Calculated properties

We ran r2SCAN meta-GGA on MgVGe (#139) and found that its largest local moment is 1.14 Bohr magnetons, its magnetic polarization J is 0.00 T, its magnitude of the spin polarisation of the Fermi-level density of states is 0.0 % and its energy by which FM order is favored over the best competing order is -44.3 meV per magnetic atom.
When NbP₅O₁₅ (#1) is calculated with HSE06, on the structure from r2SCAN, of the electrons alone, at long wavelengths, the n (HSE06) is 1.639 and the optical birefringence from the HSE06 hybrid functional is 0.094.
We ran r2SCAN+rVV10 on LiSrAgTe2 (Pnma) and found that its atomic volume is 27.6 Å³/atom.
We ran r2SCAN meta-GGA on CsBiTa₂O₇ (#38) and found that its atomic volume is 16.0 Å³/atom.
We ran r2SCAN+U on Cs₂Fe(SO₄)F₂ (#2) and found that its D_calc is 3.69 g/cm³ and its energy above the lowest-energy combination of other phases is 53 meV atom⁻¹.
We ran r2SCAN meta-GGA on Ca₂Zn₂HfN₄ (#166) and found that its D_calc is 6.55 g/cm³, its energy above the lowest-energy combination of other phases is 16 meV atom⁻¹ and its cohesive energy Ec is 4.72 eV/atom.
We ran r2SCAN meta-GGA on ScZrNi₂ (#38) and found that its rigidity modulus is 35 GPa and its Young's modulus E is 96 GPa.
When ordered Ba₀.₅Ca₀.₅S (#166) is calculated with r2SCAN meta-GGA, the D_calc is 3.60 g/cm³, the energy above the lowest-energy combination of other phases is 52 meV atom⁻¹ and the cohesive energy Ec is 4.90 eV/atom.
When CsCl-type CuPd (superlattice with a 1 + 1 repeat) is calculated with DFT (PBE), the direction-averaged Drude plasma frequency is 5.702 eV and the ρ0λ averaged over transport directions is 9.702 10⁻¹⁶ Ω m².
We ran an independent-particle absorption spectrum (r2SCAN+rVV10, shifted to G0W0's gap) on BaMgAs₂O₇ (#14) (gap: G0W0, wavelength: 205, thickness: 500) and found that its calculated blueshift of the optical absorption onset from the electronic band gap is 0.35 eV, its refractive index at 205 nm is 1.80 and its birefringence (λ = 205 nm) is 0.011.
We ran r2SCAN+rVV10 on MgZn₂BeTe₄ (#121) and found that its D_calc is 5.04 g/cm³, its energy above the lowest-energy combination of other phases is 20 meV atom⁻¹ and its cohesive energy Ec is 3.01 eV/atom.
We ran r2SCAN+U on Ca₃Mn₂Si₃O₁₂ (#88) and found that its D_calc is 3.82 g/cm³ and its energy above the lowest-energy combination of other phases is 5 meV atom⁻¹.
When VI2 (Fd-3m) is calculated with r2SCAN+rVV10, the largest local moment is 2.66 Bohr magnetons, the magnetic polarization J is 0.00 T and the energy by which FM order is favored over the best competing order is -5 meV per magnetic atom.
When CdZn₅S₆ (#8) (+2.4% (100) biaxial strain) is calculated with DFT (PBE), the a-axis length is 19.96 Å, the lattice parameter b is 3.986 Å, the c-axis length is 6.549 Å, the D_calc is 4.026 g/cm³, the mean nearest-neighbour distance is 2.383 Å and the shortest S–X distance (X in the first shell) is 2.342 Å.
When LiNi₂Si (#225) is calculated with DFT (PBEsol), the ΔHf is -0.55 eV/atom.
When hexagonal germania is calculated with DFT (PBEsol), the calculated energy gap is 3.37 eV. Experiment gives it a band gap of 6.6 eV (hexagonal, quartz type).
We ran HSE06@PBE on CaMg₂As₂ (#164) and found that its calculated Eg^dir is 2.407 eV.
We ran r2SCAN+rVV10 on Na₂(NO₃)Br (#62) and found that its magnetic moment per atom is 0.00 μB per atom.
We ran DFT (PBEsol) on fluorite-type PtSn₂ (#225) (-1.5% strain applied along the [111] axis) and found that its basal-plane ρλ is 13.52 10⁻¹⁶ Ω m², its ρλ along the c-axis is 14.45 10⁻¹⁶ Ω m², its E_strain is 1.450 meV atom⁻¹ and its uniaxial stress σ (positive in tension) is -1.356 GPa.
When Na₂TiO₃ (#12) is calculated with HSE06 hybrid DFT, the ε(0) is 33.9.
We ran r2SCAN meta-GGA on BaRh₂O₄ (#12) (NSP calculation) and found that its D_calc is 6.66 g/cm³ and its cohesive energy Ec is 5.01 eV/atom.
When Ta₄WGe₃ (#140) is calculated with r2SCAN meta-GGA, the D_calc is 14.40 g/cm³, the energy above the lowest-energy combination of other phases is 38 meV atom⁻¹, the cohesive energy Ec is 6.73 eV/atom and the density of states at the Fermi level is 0.47 per eV per atom.
When BaPbPI (Pmm2) (at 1 GPa) is calculated with DFT (PBEsol) (remark: doubtful: the gap is so narrow that the bands may be crossed or inverted), the calculated energy gap is 0.06 eV.
When Si₄(OH)₅F₁₁ (#1) is calculated with r2SCAN+rVV10, the calculated energy gap is 7.33 eV.
When BaAlGeH (#156) (-1.6% strain applied along the [0001] axis) is calculated with SevenNet-0 (machine-learned potential), the atomic volume is 21.9 Å³/atom. As measured, unstrained BaAlGeH (P3m1) has a volume of 21.32 Å³/atom (300 K, diffraction).
We ran DFT (PBEsol) on Al4PAsSb2 (P3m1) (remark: doubtful: the gap is so narrow that the bands may be inverted) and found that its hole effective mass (harmonic mean over directions) is 0.258 m0.
We ran r2SCAN+U+rVV10 on kieserite-type NiSeO₄·H₂O and found that its largest local moment is 1.72 Bohr magnetons, its magnetic polarization J is 0.00 T and its energy by which FM order is favored over the best competing order is -2 meV per magnetic atom.
We ran DFT (PBE) on CaMg₃O₄ (#221) and found that its bulk modulus B0 is 133 GPa.
When Rb3LaBr6 (R-3c) is calculated with DFT (PBE), the calculated energy gap is 3.99 eV.
When Cr₃MoO₆ (#148) is calculated with r2SCAN+U, the ΔHf is -2.26 eV/atom.
We ran r2SCAN meta-GGA on Fe₃GeN (#140) (NSP calculation) and found that its rigidity modulus is 90 GPa and its Young's modulus E is 244 GPa.
We ran r2SCAN meta-GGA on Ba(N₃)F (#194) and found that its D_calc is 3.36 g/cm³, its energy above the lowest-energy combination of other phases is 93 meV atom⁻¹ and its cohesive energy Ec is 4.83 eV/atom.